1. Mo2AcRbO7 (P4/mmm, No. 123): HSE06 calculated smallest valence-to-conduction band separation at the same k-point 1.99 eV
2. CaNi3C4O12 (R32, No. 155): r²SCAN+U ratio of bulk modulus to shear modulus 2.77, v_l 7.09 km/s, transverse wave speed c_T 3.50 km/s, average sound speed v_avg 3.93 km/s, Debye characteristic temperature 543 K, κ_min 1.7 W/(m·K)
3. Rb5H3Cl2 (C2/m, No. 12), neutral vacancy on the Cl sublattice, 30-atom supercell, elemental reference states: SCAN+rVV10 (remark: doubtful: it includes the strain energy of another functional's geometry) energy of formation 4.89 eV
4. Sr2MgCrN4 (Pmmn): r²SCAN (remark: without LO-TO splitting) top zone-centre optical mode 928 cm⁻¹
5. Ga2CuPt (P-1, No. 2): r²SCAN plasma frequency ω_p 5.66 eV, rms electron group velocity at E_F 8.39 ×10⁵ m/s, ρ·λ 13.5 ×10⁻¹⁶ Ω m², lowest free-carrier plasma energy 5.32 eV, ω_p,max 6.09 eV, resistivity–mean free path product along the best axis 12.1 ×10⁻¹⁶ Ω m²
6. Na3Ca3AlP4 (P63mc): r²SCAN barrier height for polarisation switching, upper bound 87.4 meV/atom, upper bound on the polar well depth 87.4 meV/atom, excess energy of the non-polar reference phase over the polar crystal 87.4 meV/atom
7. RuSi(110)/GaAs(110) heterointerface: r²SCAN+rVV10 with HSE06 band edges VBM of RuSi relative to GaAs 0.590 eV, CBM of RuSi relative to GaAs -0.0193 eV
8. PuRhCa2O6 (P21/c, No. 14): r²SCAN+U heat of formation -2.69 eV per atom
9. I-42d MgGeP2(001) on P63/mmc CuScO2(11-20): r²SCAN+rVV10 smallest cross-interface atomic separation 1.97 Å
10. Sr4As2O(001) covered by MoSe2(0001): r²SCAN+rVV10 separation work 0.495 J/m^2, smallest cross-interface atomic separation 3.15 Å, interfacial dipole 1.01 eV
11. Re4V3N6 (P-6m2, No. 187): r²SCAN heat of formation -0.63 eV per atom
12. calcite-type SrCO3: r²SCAN main component V_zz of the EFG tensor at Sr -3.79 ×10²¹ V/m², η_Q(Sr) 0.00, abs(C_Q) for Sr 28.0 MHz, highest nuclear quadrupole resonance frequency of strontium 4.66 MHz, main component V_zz of the EFG tensor at C 3.13 ×10²¹ V/m², η_Q(C) 0.00; vs measured: SrCO3 (Pnma): field gradient asymmetry = 0.16 (for Sr, by nuclear magnetic resonance, on a powder), quadrupole coupling = 8.4 MHz (for Sr, for ⁸⁷Sr, by nuclear magnetic resonance, on a powder)
13. Ba3Bi2Te2S4 (R-3m): HSE06 + SOC intrinsic Seebeck coefficient at 300 K -258 μV/K, intrinsic Seebeck coefficient at 600 K -183 μV/K, intrinsic Seebeck coefficient at 900 K -149 μV/K
14. MnNi2 (Immm): PBEsol phonon-limited electrical resistivity at 300 K in the lowest-resistivity direction 14.11 μΩ-cm, magnitude of the mean phonon-limited current spin polarization 0.00 %, largest phonon-limited transport spin polarisation along any direction 0.00 %
15. Ga2MnSeS3 (P1, No. 1): r²SCAN and HSE06 (remark: signs depend on the cell's orientation) piezoelectric coefficient d31 -0.9 pC/N, piezoelectric coefficient d32 1.8 pC/N, piezoelectric coefficient d33 -0.7 pC/N, piezoelectric coefficient d34 0.3 pC/N, piezoelectric coefficient d35 -1.0 pC/N, piezoelectric coefficient d36 5.9 pC/N
16. SnPd4Mg2Y (R-3m, No. 166): r²SCAN wavelength of the reflectance dip 530 nm, dip reflectivity R_dip 44 %
17. SrCa2PN (P4/mmm): r²SCAN + SOC (remark: The undoped crystal's own electrons and holes change the coefficient by 10 μV/K or more up to 10¹⁸ per cm³ at 900 K, and the second set's often at heavier doping and lower temperature too. Those values hang on the gap, and on giving electrons and holes the same relaxation time. r2SCAN usually makes a gap too narrow. HSE06 gives these bands a gap of 1.17 eV) undoped a-axis Seebeck coefficient at 600 K 17 μV/K, undoped a-axis Seebeck coefficient at 900 K -10 μV/K, intrinsic Seebeck coefficient along the c axis at 600 K -178 μV/K, intrinsic Seebeck coefficient along the c axis at 900 K -148 μV/K
18. Ca2Mg2GeSi (P4mm), Ni on Mg's site, in the growth that favours it most: r²SCAN with HSE06 band edges E_f(q = +2, E_F = E_VBM) 2.37 eV, E_f(q = +1, E_F = E_VBM) 1.76 eV, E_f(q = 0, E_F = E_VBM) 1.53 eV, E_f(q = -1, E_F = E_VBM) 1.60 eV, E_f(q = -2, E_F = E_VBM) 1.96 eV
19. Sc2MnS4 (C2/m, No. 12): HSE06 calculated bandgap energy 2.15 eV
20. Pb2AlNi5 (I4/mmm, No. 139): r²SCAN heat of formation -0.10 eV per atom
21. SrV2O10P2 (Fdd2, No. 43): r²SCAN+U mean atoms-in-molecules (AIM) charge on Sr 1.70 e, mean atoms-in-molecules (AIM) charge on V 2.22 e, mean atoms-in-molecules (AIM) charge on P 3.88 e, mean atoms-in-molecules (AIM) charge on O -1.39 e
22. ThOS (P4/nmm): AM05 calculated bandgap energy 0.95 eV; vs measured: optical gap = 2.22 eV (at an unstated temperature, by optical absorption, on a single crystal)
23. Zn(OH)2 (P212121), (001) surface: r²SCAN+rVV10 γ_surf 0.80 J/m^2
24. SnPb2F8 (C2/m, No. 12): MS2 calculated minimum direct band gap 4.539 eV